DFT results

the Zr-Ni-Al compound Zr₆Ni₇Al₁₆ [Fm3̄m, cubic] was studied in r2SCAN, where its formation energy relative to the convex hull equals 0.0 meV/atom, its cohesive energy (E_coh) equals 4.96 eV/atom, its DOS at E_F equals 0.43 per eV per atom, its Sommerfeld parameter γ from the bare DOS at E_F equals 29.6 mJ/(mol K²) and its density ρ equals 5.32 g cm⁻³.
Within r2SCAN, MgIr2O6 [P321] is found to have a formation energy relative to the convex hull of 90 meV/atom, a cohesive energy (E_coh) of 4.93 eV/atom, a DOS at E_F of 0.47 per eV per atom, a Sommerfeld parameter γ from the bare DOS at E_F of 9.90 mJ/(mol K²), a density ρ of 9.14 g cm⁻³ and a formation energy with SOC of -1.287 eV/atom.
amorphous Ge26Sb13As5Se56 was studied in r2SCAN+rVV10 (remark: a learned potential made the glass), where its vibrational entropy at 300 K equals 4.98 k_B per atom and its zero-point energy equals 25.9 meV/atom.
a-La₂O₃–Al₂O₃–TiO₂ (45.7 mol% La₂O₃, 26.7 mol% Al₂O₃, 27.6 mol% TiO₂) was studied in r2SCAN+rVV10 (remark: a learned potential made the glass), where its vibrational entropy at 300 K equals 2.56 k_B per atom and its zero-point energy equals 66.6 meV/atom.
the Pd-Ni-Au compound Pd₂NiAu [P4/mmm, tetragonal] was studied in PBEsol+DMFT, where its γ_el equals 30.696 mJ/(mol K²).
uranium vanadium selenide (UVSe₃) [Pnma, orthorhombic] was studied in r2SCAN, where its phonon contribution to the entropy (T = 50 K) equals 25.0 J/(mol K), its phonon contribution to the entropy (T = 100 K) equals 71.5 J/(mol K), its phonon contribution to the entropy (T = 200 K) equals 142.5 J/(mol K), its phonon contribution to the entropy (T = 298 K) equals 189.5 J/(mol K), its phonon contribution to the entropy (T = 600 K) equals 274.5 J/(mol K) and its phonon contribution to the entropy (T = 1000 K) equals 337.5 J/(mol K).
The (10-10) surface of Sc2TiB6 [P6/mmm] (4.6 Å film) was studied in PBEsol+DMFT, where its γ_el equals 7.173 mJ/(mol K²).
Within r2SCAN+U, holmium nickel oxide (HoNiO₃) [Pnma, orthorhombic] is found to have a formation energy relative to the convex hull of 0.0 meV/atom, a DOS at E_F of 0.13 per eV per atom, a Sommerfeld parameter γ from the bare DOS at E_F of 1.50 mJ/(mol K²), a density ρ of 8.62 g cm⁻³ and a total moment (4f moments not included) of 1 μB per formula unit.
Within r2SCAN, Co2Ni3Pt3 [Immm] is found to have a formation energy relative to the convex hull of 11 meV/atom, a cohesive energy (E_coh) of 5.17 eV/atom, a DOS at E_F of 0.86 per eV per atom, a Sommerfeld parameter γ from the bare DOS at E_F of 16.16 mJ/(mol K²), a density ρ of 14.54 g cm⁻³ and a formation energy with SOC of -0.108 eV/atom.
skutterudite Ru₄CeAs₁₂ was studied in r2SCAN, where its constant-volume heat capacity at 50 K equals 87 J/(mol K), its constant-volume heat capacity at 100 K equals 240 J/(mol K), its constant-volume heat capacity at 200 K equals 360 J/(mol K), its constant-volume heat capacity at 298 K equals 393 J/(mol K), its constant-volume heat capacity at 600 K equals 416 J/(mol K) and its constant-volume heat capacity at 1000 K equals 422 J/(mol K).
the Co-Ni-Al compound CoNi₄Al₅ [P3m1, trigonal] (ε_biax = -2.4% in the (0001) plane) was studied in PBEsol+DMFT, where its γ_el equals 21.36 mJ/(mol K²).
Within PBEsol, ZrB [Cmcm] is found to have a frequency of the lowest Γ-point optical mode (negative values denote imaginary frequencies) of 216.0 1/cm, a mean linear expansion coefficient α at 300 K of 6.026 ppm/K, a heat-capacity-weighted average of the mode Grüneisen parameters at 300 K of 1.273, an isobaric heat capacity C_p at T = 300 K of 39.96 J/(mol K) and an entropy (298.15 K) of 38.46 J/(mol K).
Within r2SCAN+rVV10, a-Sb₁₆Te₃₄Se₅₀ (at.%) (remark: a learned potential made the glass) is found to have a vibrational entropy at 300 K of 5.71 k_B per atom and a zero-point energy of 19.9 meV/atom.
AuSn with 3 of 10 Au atoms replaced by Pd and 5 of 10 Sn atoms by Al was studied in r2SCAN (remark: it fails the test of stability), where its volumetric change from elements to compound equals 1.17 %, its formation enthalpy ΔH_f equals -0.373 eV/atom and its E(compound) − E(competing phases) equals 0.084 eV/atom.
Within r2SCAN, ScMgNiPd [F-43m] is found to have a formation energy relative to the convex hull of 62 meV/atom, a cohesive energy (E_coh) of 4.17 eV/atom, a DOS at E_F of 0.65 per eV per atom, a Sommerfeld parameter γ from the bare DOS at E_F of 6.12 mJ/(mol K²) and a density ρ of 6.15 g cm⁻³.
CaLa2Ga3 [P4/mmm] was studied in r2SCAN, where its formation energy relative to the convex hull equals 103 meV/atom, its cohesive energy (E_coh) equals 3.64 eV/atom, its DOS at E_F equals 0.78 per eV per atom, its Sommerfeld parameter γ from the bare DOS at E_F equals 10.98 mJ/(mol K²) and its density ρ equals 5.61 g cm⁻³.
Within r2SCAN+rVV10, amorphous Ge10Te90 oxide (remark: a learned potential made the glass) is found to have a vibrational entropy at 300 K of 2.84 k_B per atom and a zero-point energy of 62.7 meV/atom.
strontium bromide (SrBr₃) [Pmmn, orthorhombic] was studied in r2SCAN+rVV10, where its formation energy relative to the convex hull equals 33 meV/atom, its cohesive energy (E_coh) equals 3.38 eV/atom, its DOS at E_F equals 0.11 per eV per atom, its Sommerfeld parameter γ from the bare DOS at E_F equals 1.04 mJ/(mol K²) and its density ρ equals 4.24 g cm⁻³.
Sr₃TeSe₂ [P3̄m1, trigonal] was studied in r2SCAN+rVV10, where its constant-volume heat capacity at 50 K equals 69.6 J/(mol K), its constant-volume heat capacity at 100 K equals 120.0 J/(mol K), its constant-volume heat capacity at 200 K equals 141.0 J/(mol K), its constant-volume heat capacity at 298 K equals 145.8 J/(mol K), its constant-volume heat capacity at 600 K equals 148.8 J/(mol K) and its constant-volume heat capacity at 1000 K equals 149.4 J/(mol K).
La₂Ge₃Si [Fmmm, orthorhombic] was studied in r2SCAN, where its formation energy relative to the convex hull equals 62 meV/atom, its cohesive energy (E_coh) equals 4.72 eV/atom, its DOS at E_F equals 0.53 per eV per atom, its Sommerfeld parameter γ from the bare DOS at E_F equals 7.50 mJ/(mol K²) and its density ρ equals 6.13 g cm⁻³.
SrPt2Sn2 [P21/m] was studied in r2SCAN, where its formation energy relative to the convex hull equals 0.0 meV/atom, its cohesive energy (E_coh) equals 4.80 eV/atom, its DOS at E_F equals 0.39 per eV per atom, its Sommerfeld parameter γ from the bare DOS at E_F equals 4.65 mJ/(mol K²), its density ρ equals 10.23 g cm⁻³ and its formation energy with SOC equals -0.835 eV/atom.
Within r2SCAN, quasi-harmonic to first order, at constant pressure, with the electrons' part, if any, barium lanthanum manganese oxide (Ba₂LaMn₃O₇) [Pmmm, orthorhombic] is found to have a r2SCAN isobaric heat capacity at 300 K of 286 J/(mol K).
In the lab, SrSiO3 (C2/c) shows a volume of 14.92 Å³/atom (293 K, diffraction) and a heat capacity of 88.5 J/(mol K) (298 K). In the lab, SrSiO3 (Pm-3m) shows a bulk modulus of 211 GPa (diamond-anvil cell P-V data). In the lab, SrSiO3 (hexagonal Sr3Si3O9) shows a density of 3.65 g/cm³ (single crystal). SrSiO₃ [P1̄, triclinic] was studied in r2SCAN, where its average atomic volume at 300 K equals 14.33 Å^3/atom, its crystal density (300 K) equals 3.79 g cm⁻³, its B_static equals 71 GPa, its bulk modulus at 0 K equals 70 GPa, its bulk modulus at 300 K equals 68 GPa and its isobaric heat capacity at 300 K equals 87.5 J/(mol K).
Within r2SCAN, lanthanum tin sulfide (La₅Sn₃S) [P6₃/mcm, hexagonal] is found to have a formation energy relative to the convex hull of 0.0 meV/atom, a cohesive energy (E_coh) of 4.88 eV/atom, a DOS at E_F of 0.49 per eV per atom, a Sommerfeld parameter γ from the bare DOS at E_F of 10.35 mJ/(mol K²), a density ρ of 6.33 g cm⁻³ and a formation energy with SOC of -1.288 eV/atom.